With r2SCAN with HSE06 band edges, we obtain for an O interstitial (Oᵢ) in TlAlSiO₄ (Pnma, No. 62) an E(-1/-2) - E_VBM of 2.64 eV and an E_CBM - E(-1/-2) of 2.18 eV. Calculations on Cu at the Sn position (Cu_Sn) in amorphous Sn₀.₃₃₃₃O₀.₆₆₆₇ (mean value for the sites sampled) with HSE06 (remark: this method missed its lab check; a learned potential made the glass; only 3 of 6 sites gave a value) yield a vertical CTL (-1 → 0) vs. VBM of 0.27 eV and an unrelaxed charge transition level, energy below E_CBM, -1 → 0 in the -1 geometry of 2.06 eV. Calculations on a Nb₃Au/BP(001) Schottky contact with r²SCAN yield an interfacial energy per unit area (γ_int) of 1.14 J/m2. When TlBiS2 (R-3m) is measured, the volume is 26.59 Å³/atom (295 K, diffraction). Calculations on TlBiS2 (R-3m) with PET-OMat-S (machine-learned potential) yield an atomic volume of 27.7 Å³ per atom. With r²SCAN, we obtain for Fe₃InSn₂ (P6/mmm, No. 191) a calculated E_gap with SO coupling of 0.00 eV. With r²SCAN, we obtain for Rh2Ga9 (Pc) a 44 component of the elastic stiffness tensor in Voigt notation of 60.2 GPa, a 55 component of the elastic stiffness tensor in Voigt notation of 38.2 GPa, a 66 component of the elastic stiffness tensor in Voigt notation of 56.7 GPa, a 15 component of the elastic stiffness tensor in Voigt notation of -13.4 GPa, a 25 component of the elastic stiffness tensor in Voigt notation of 1.6 GPa and a 35 component of the elastic stiffness tensor in Voigt notation of -11.2 GPa. Calculations on Ba₅Rh₂ (C2/c, No. 15) with r²SCAN yield an E_f of -0.18 eV/atom. Calculations on conduction-band electrons in KLiPO₃F·H₂O (P2₁/c, No. 14) with r2SCAN with spin–orbit coupling yield a thermopower S with 1e+18 carriers/cm³ at 300 K of -415 μV K⁻¹, a thermopower S with 1e+19 carriers/cm³ at 300 K of -223 μV K⁻¹ and a thermopower S with 1e+20 carriers/cm³ at 300 K of -75 μV K⁻¹. With r²SCAN, we obtain for Ni2Mn3O8 (Pmn21) a largest local moment of 2.49 μ_B, a magnetization of 0.46 T and an energetic preference for ferromagnetism over the lowest-lying alternative ordering of -82 meV per magnetic atom. With r2SCAN+rVV10, we obtain for LaAc₂ThP₄ (P2/m, No. 10) a La 5d partial density of states at the Fermi level per eV per La atom of 0.28, a La 4f partial density of states at the Fermi level per eV per La atom of 0.040, an Ac 6d partial density of states at the Fermi level per eV per Ac atom of 0.34, an Ac 5f partial density of states at the Fermi level per eV per Ac atom of 0.050, a Th 6d partial density of states at the Fermi level per eV per Th atom of 0.37 and a Th 5f partial density of states at the Fermi level per eV per Th atom of 0.13. Calculations on Cu₂HgSiTe₃Se (Cm, No. 8) with r2SCAN+rVV10 yield a mean on-site interatomic force constant (IFC) for Cu of 68 N/m, a mean on-site interatomic force constant (IFC) for Hg of 63 N/m, a mean on-site interatomic force constant (IFC) for Si of 180 N/m, a mean on-site interatomic force constant (IFC) for Te of 132 N/m and a mean on-site interatomic force constant (IFC) for Se of 128 N/m. With r²SCAN, we obtain for MnRh₂Se₄ (Fd3̄m, No. 227) a vibrational free energy at 50 K of 33 meV per atom, a vibrational free energy at 100 K of 30 meV per atom, a vibrational free energy at 200 K of 12 meV per atom, a vibrational free energy at 298 K of -15 meV per atom, a vibrational free energy at 600 K of -143 meV per atom and a vibrational free energy at 1000 K of -372 meV per atom. Calculations on Cmmm Ta5B6(010) on I4/mmm TaNi2(001) with r2SCAN+rVV10 yield a shortest interatomic distance across the interface of 1.99 Å. Calculations on Th₃B₂C₃ (P2/m, No. 10) with r²SCAN (remark: metallic, and in good metals electrons carry most of the heat) yield an electronic heat conductivity λe at 300 K by the Wiedemann–Franz–Lorenz law of 15 W m⁻¹ K⁻¹, a B/G ratio of 1.55, a longitudinal speed of sound of 4.92 km s⁻¹, a shear-wave speed cs of 2.90 km s⁻¹, an average speed of sound of 3.21 km s⁻¹, a Debye temperature of 378 K and a κ_min of 0.93 W m⁻¹ K⁻¹. When Ga2Te3 (α, F-43m) is measured, the formation enthalpy is -239 kJ/mol. Calculations on Ga₂Te₃ (Imm2, No. 44) with r2SCAN+rVV10 yield an E_f of -0.37 eV/atom. With a dielectric-dependent hybrid with spin–orbit coupling, we obtain for the BaTi₀.₇₅Hf₀.₂₅O₃/BiScO₃ interface (substrate: GdScO₃(001)) a valence-band edge of BaTi0.75Hf0.25O3 above that of BiScO3 of -0.946 eV, a calculated Eg(BaHf₀.₂₅Ti₀.₇₅O₃) of 3.479 eV and a calculated Eg(BiScO₃) of 3.573 eV. Calculations on Ba₂ErBiO₆ (C2/m, No. 12) with HSE06 (remark: 4f levels left out) yield a calculated band gap of 3.66 eV. With r²SCAN, we obtain for TlH₂PO₄ (P1̄, No. 2) a dNN(H–O) of 1.01 Å, a dNN(P–O) of 1.51 Å and a dNN(Tl–O) of 2.67 Å. Calculations on C₁₀H₉NO₅S (P1̄, No. 2) with r2SCAN with spin–orbit coupling yield a valence-band spin splitting of 0.00 meV, a linear-in-k valence-band spin-splitting parameter of 0.00 eV Å, a spin-splitting energy ΔE (CB) of 0.00 meV and a linear spin-splitting coefficient of the conduction band of 0.00 eV Å. Calculations on CaNi₃Zn₂ (P6/mmm, No. 191) with r²SCAN yield a density of states within about 0.2 eV of the Fermi energy of 0.541 states/eV per atom, an isotropically averaged Drude plasma energy of 4.834 eV, an in-plane Drude plasma frequency of 3.295 eV, a free-carrier plasma energy in the c direction of 6.955 eV, a bulk resistivity × MFP, directional mean of 11.31 10⁻¹⁶ Ω m² and a ρλ figure of merit for basal-plane transport of 17.21 10⁻¹⁶ Ω m². With r²SCAN, we obtain for Ti₂Ni₃CuAl₂ (P3m1, No. 156) an interband ε2 averaged over 800–2500 nm of 25. Calculations on Na2BiO3 (C2/c) with r²SCAN yield a G of 49 GPa and a Young's modulus of elasticity of 122 GPa. Calculations on Cs vacancy in CsSbH2Cl8 (P-1) (in equilibrium with the phases into which the crystal would decompose) with r2SCAN+rVV10 with HSE06 band edges (remark: further charges may be stable) yield a formation energy in the 0 charge state with the Fermi level at the valence band maximum of 0.79 eV and a formation energy in the -1 charge state with the Fermi level at the valence band maximum of 2.41 eV. Calculations on SrSc2Se4 (Fd-3m) with DD-r2SCANH with spin-orbit coupling yield a smallest vertical gap relative to the band gap Eg, both from DD-r2SCANH of 0.00 eV. Calculations on Zr2PtS6 (P-3m1) (+3% uniaxial strain along [1-100]) with r2SCAN+D3(BJ) yield an E_strained − E_unstrained of 8.664 meV per atom and a tension-positive uniaxial stress of 4.351 GPa. With OFR2, we obtain for CaLiGa₃ (I4̄m2, No. 119) (under uniaxial strain of -3% in the [100] direction) a density of states within about 0.2 eV of the Fermi energy of 0.358 states/eV per atom. Calculations on RbTlV₂Cl₈ (R3̄, No. 148) with r2SCAN+U+rVV10 yield an electron effective mass m* of 15.00 m_e. With PET-MAD-S 1.6 (machine-learned potential), we obtain for Au₂Cd₃ (R3̄m, No. 166) (remark: doubtful: it relaxed to a cell whose proportions differ from the given one's by over 8%) an atomic volume of 19.8 Å³ per atom. Calculations on Ge at the Ga position (Ge_Ga) (site 3 of 3) in a sheet of ordered In₀.₂₅Ga₀.₇₅Se (1 in every 12 substituted) with PBEsol yield an E_vac − EF of 4.29 eV. Calculations on La2Bi2O7 (Fd-3m) with r²SCAN yield an atomic volume of 15.8 Å³ per atom. Calculations on Rb₂NaAsO₄ (P2₁/m, No. 11) with r2SCAN with spin–orbit coupling yield a valence-band spin splitting of 0.00 meV, a linear-in-k valence-band spin-splitting parameter of 0.00 eV Å, a spin-splitting energy ΔE (CB) of 0.00 meV and a linear spin-splitting coefficient of the conduction band of 0.00 eV Å. With Boltzmann equation in the hybrid HSE06, we obtain for Cs₃CuSn₄ (Pmmn, No. 59) (temperature: 300) a HSE06-BTE ⟨κl⟩ at 300 K of 0.37 W m⁻¹ K⁻¹, a lattice contribution to the thermal conductivity at 300 K, minimized over direction (Boltzmann equation, HSE06 hybrid functional) of 0.22 W m⁻¹ K⁻¹, a κL anisotropy (max/min) at 300 K from the HSE06 phonon BTE of 2.77, an average phonon linewidth-to-frequency ratio at 300 K from the Boltzmann transport equation with HSE06 of 5.80 % and a wave-like tunneling fraction of κL at 300 K from the Boltzmann transport equation with HSE06 of 15.42 %.